Calculated properties

With HSE06, we obtain for Li7NbO6 (space group No. 146) a lattice thermal conductivity along the most conductive direction at 300 K from the Boltzmann transport equation with HSE06 of 4.22 W/m-K.
With HSE06, we obtain for B-site ordered inverse spinel NiFe2O4 (space group No. 91) (temperature: 300, grain: 20) (remark: without scattering by spins) a lattice thermal conductivity along the most conductive direction at 300 K from the Boltzmann transport equation with HSE06 of 26.28 W/m-K, a κ_L,avg (300 K, isotopically pure, BTE, HSE06) of 25.38 W/m-K, a lattice thermal conductivity κ_a at 300 K (Boltzmann transport, HSE06 hybrid functional) of 24.63 W/m-K, a phononic thermal conductivity κ_ph parallel to the crystallographic b axis at 300 K from the BTE at the HSE06 level of 24.63 W/m-K and a HSE06 κ_ph(300 K) along the crystallographic c axis from the Peierls–Boltzmann equation of 26.28 W/m-K. When NiFe2O4 (Fd-3m) is measured, the thermal conductivity is 12.3 W/(m K) (polycrystal, 93.3% dense, 300 K, laser flash diffusivity). When NiFe2O4 (inverse spinel, Fd-3m) is measured, the thermal conductivity is 3.8 W/(m K) (298 K, approximate value).
With HSE06, we obtain for Lu2O2(O2) (space group C2/m) (temperature: 300) a lattice thermal conductivity along the most conductive direction at 300 K from the Boltzmann transport equation with HSE06 of 20.67 W/m-K, a κ_L,avg (300 K, isotopically pure, BTE, HSE06) of 19.15 W/m-K, a 4ph share of the total scattering rate of heat-carrying phonons at 300 K (HSE06 phonon BTE) of 3.2 %, a cutoff MFP giving half of the total lattice thermal conductivity at 300 K by the BTE with the HSE06 hybrid functional of 71.9 nm, a lattice thermal conductivity κ_a at 300 K (Boltzmann transport, HSE06 hybrid functional) of 20.59 W/m-K and a phononic thermal conductivity κ_ph parallel to the crystallographic b axis at 300 K from the BTE at the HSE06 level of 20.12 W/m-K.
With HSE06, we obtain for ScPO4 (space group Cmcm) a lattice thermal conductivity along the most conductive direction at 300 K from the Boltzmann transport equation with HSE06 of 11.47 W/m-K.
With HSE06, we obtain for CdRh2S4 (space group No. 227) (temperature: 300, grain: 50) a lattice thermal conductivity along the most conductive direction at 300 K from the Boltzmann transport equation with HSE06 of 21.20 W/m-K, a κ_L,avg (300 K, isotopically pure, BTE, HSE06) of 21.78 W/m-K, a 4ph share of the total scattering rate of heat-carrying phonons at 300 K (HSE06 phonon BTE) of 6.0 %, a cutoff MFP giving half of the total lattice thermal conductivity at 300 K by the BTE with the HSE06 hybrid functional of 175.0 nm, a lattice thermal conductivity κ_a at 300 K (Boltzmann transport, HSE06 hybrid functional) of 21.20 W/m-K and a phononic thermal conductivity κ_ph parallel to the crystallographic b axis at 300 K from the BTE at the HSE06 level of 21.20 W/m-K.
With HSE06, we obtain for α-Al2O3 (space group No. 167) (temperature: 300) a lattice thermal conductivity along the most conductive direction at 300 K from the Boltzmann transport equation with HSE06 of 38.11 W/m-K, a κ_L,avg (300 K, isotopically pure, BTE, HSE06) of 35.77 W/m-K, a 4ph share of the total scattering rate of heat-carrying phonons at 300 K (HSE06 phonon BTE) of 3.1 %, a cutoff MFP giving half of the total lattice thermal conductivity at 300 K by the BTE with the HSE06 hybrid functional of 49.0 nm, a lattice thermal conductivity κ_a at 300 K (Boltzmann transport, HSE06 hybrid functional) of 34.53 W/m-K and a phononic thermal conductivity κ_ph parallel to the crystallographic b axis at 300 K from the BTE at the HSE06 level of 34.53 W/m-K. Measurements on Al2O3 (R-3c) find a thermal conductivity of 0.3 W/(cm K), or 30 W/(m K) (corundum, in the basal plane, 298 K).
With HSE06, we obtain for Ag2Ga2TeSe3 (space group No. 5) (temperature: 300) a lattice thermal conductivity along the most conductive direction at 300 K from the Boltzmann transport equation with HSE06 of 1.23 W/m-K, a κ_L,avg (300 K, isotopically pure, BTE, HSE06) of 1.15 W/m-K, a 4ph share of the total scattering rate of heat-carrying phonons at 300 K (HSE06 phonon BTE) of 22.0 %, a cutoff MFP giving half of the total lattice thermal conductivity at 300 K by the BTE with the HSE06 hybrid functional of 40.6 nm, a lattice thermal conductivity κ_a at 300 K (Boltzmann transport, HSE06 hybrid functional) of 1.11 W/m-K and a phononic thermal conductivity κ_ph parallel to the crystallographic b axis at 300 K from the BTE at the HSE06 level of 1.11 W/m-K.